DFT results

When C28H12F4N4O2S2 (P-1) at ambient pressure is measured, the volume is 11.58 Å³/atom (298 K, diffraction). Within r²SCAN+D3(BJ), C28H12F4N4O2S2 [P-1] (at 4 GPa) is found to have a volume of 9.3 Å³/atom.
Ba2Pt6SnB [R-3m] was studied in r²SCAN, where its volume equals 20.3 Å³/atom.
Measurements on PdTe (P63/mmc) find a volume of 21.17 Å³/atom (diffraction). kotulskite (PdTe) [P63/mmc] was studied in SevenNet-0 (machine-learned potential), where its volume equals 22.2 Å³/atom.
Y3AgGa2 [P-3m1] was studied in r²SCAN, where its volume equals 23.2 Å³/atom.
Within r²SCAN+rVV10, MgGeO2 [P6_3mc] is found to have a volume of 13.7 Å³/atom.
Within mBEEF, ordered Ga0.25Al0.75As0.5P0.25Sb0.25 [Cm] (remark: doubtful: the cell isn't fully relaxed) is found to have a volume of 23.8 Å³/atom.
Within HSE06, In3AlO6 [Ia-3] is found to have a volume of 11.9 Å³/atom.
Within r²SCAN+SOC, TaNb2Al9 [Fmmm] is found to have a volume of 15.7 Å³/atom.
CaPb2Te3 [Immm] was studied in PET-OMAD-S (machine-learned potential), where its volume equals 32.9 Å³/atom.
Within PBEsol, Cd6SnO8 [Fm-3m] (P = 2 GPa) is found to have a volume of 13.5 Å³/atom.
Within r²SCAN, ZrTaB2 [Amm2] is found to have a volume of 12.3 Å³/atom.
Rb4Ce3MnS8 [R-3m] was studied in r²SCAN+rVV10, where its volume equals 27.8 Å³/atom.
Within r²SCAN, VCo2Ni2 [C2/m] is found to have a volume of 11.0 Å³/atom.
BiCuOS [P4/nmm] was studied in HSE06, where its volume equals 16.0 Å³/atom.
Rb2SnF2Cl4 [C2/m] was studied in r²SCAN, where its volume equals 26.8 Å³/atom.
Sr3In4Bi4 [Immm] was studied in r²SCAN+rVV10, where its volume equals 33.1 Å³/atom.